Calculated properties

formula; space group; system; theory; remark; result; experiment
TaNbC; P3m1, no. 156; neutral Ta vacancy (V_Ta), 27-atom supercell, elemental reference states; WC; doubtful: it includes the strain energy of another functional's geometry; formation energy 5.4 eV; -
CdTe; -; (001) plane strained biaxially by +3.6%; Stillinger-Weber (force field); -; "energy relative to the unstrained cell 12.20 meV/atom; mean in-plane stress, positive in tension 1.523 GPa"; -
TaOF3; Cmcm, no. 63; -; DFT (PBE); -; computed least direct gap 3.34 eV; -
CuFeSeS; P2; -; DFT (r2SCAN); -; "largest atomic moment 3.22 μB; magnetisation 0.00 T; lead of parallel spins over the best other order -411 meV per magnetic atom"; -
anti-La2O3-type Mg3Sb2; -; -; DFT (PBEsol); -; lowest optical phonon at the zone centre (negative if imaginary) 74.65 cm⁻¹; -
cubic BAs; F-43m; +1.6% biaxial strain in the (111) plane; PBE0; -; computed band gap 2.5 eV; unstrained BAs (F-43m): band gap = 1.8 eV (approximate value)
SnS with 10^18.4 sodium dopant atoms per cubic centimetre, synthesized at 300 °C with the anion share set to 1; -; -; VASP (PBEsol with hybrid band edges); an upper limit; log10 of the compensating charge per cm³ 12; -
Ta3MoC2; P3m1; -; DFT (PBE); -; computed band gap 0.0 eV; -
MgCdZn2Se4; Pm; -; DFT (PBEsol); doubtful; static dielectric constant 10; -
W2Ta; P-3m1, no. 164; -; MACE-MPA-0 (machine-learned potential); -; lowest optical phonon at the zone centre (negative if imaginary) 143.3 cm⁻¹; -
B3 ZnO; -; -; PET-OMat-S (machine-learned potential); -; volume 12 Å³/atom; ZnO (P63mc): volume = 11.90 Å³/atom (293 K, diffraction)
CdCl2-type CdBr2; -; -; r²SCAN+D4; -; net magnetic moment 0.0 μB/atom; -
KSr2CoO4; C2/c; -; r²SCAN+U; -; "largest atomic moment 2.65 μB; magnetisation 0.36 T; lead of parallel spins over the best other order 1 meV per magnetic atom"; -
Ru4OsIr3; Cmmm; -; DFT (PBE); -; volume 14 Å³/atom; -
Li4FeAuCl8; Cmmm; -; r²SCAN+U; -; density 3.23 g/cm³; -
SrSi2; P-3m1, no. 164; -; DFT (PBEsol); -; elastic Debye temperature 372.6 K; SrSi2 (P4332): Debye temperature = 380 K (polycrystal, from elastic constants, quoted from Hashimoto et al.)
BaIn2As2; P6_3/mmc, no. 194; -; r²SCAN+rVV10; -; volume 30 Å³/atom; -
LiNiO2; I41/amd; -; r²SCAN+U+rVV10; -; formation energy -1.5 eV/atom; LiNiO2 (R-3m): formation enthalpy = -593.2 kJ/mol, or -1.537 eV/atom (powder, 298 K, high-temperature oxide melt drop solution calorimetry)
B1 BaS; -; under 3 GPa pressure; DFT (PBEsol); -; computed smallest direct gap 1.978 eV; BaS (NaCl structure, Fm-3m) at ambient pressure: smallest direct gap = 3.94 eV (2 K, at X)
enargite-type Cu3PS4; -; -; r²SCAN+rVV10; -; "density 4.29 g/cm³; energy above competing phases -69 meV/atom; cohesive energy 3.91 eV/atom"; -
ordered Sn1.5Si5.5C; Cm, no. 8; -; MACE-MPA-0 (machine-learned potential); -; formation energy 0.3 eV/atom; -
Dy3GaO6; Cmc2_1, no. 36; -; hybrid DFT (HSE06); 4f levels left out; computed least direct gap 5.47 eV; -
K2TeOF4; Cmcm, no. 63; -; r²SCAN+rVV10; -; computed band gap 5.4 eV; -
LiMgIn; P3m1, no. 156; -; r²SCAN, from the optical spectrum; -; plasma energy of the free electrons 5.88 eV; -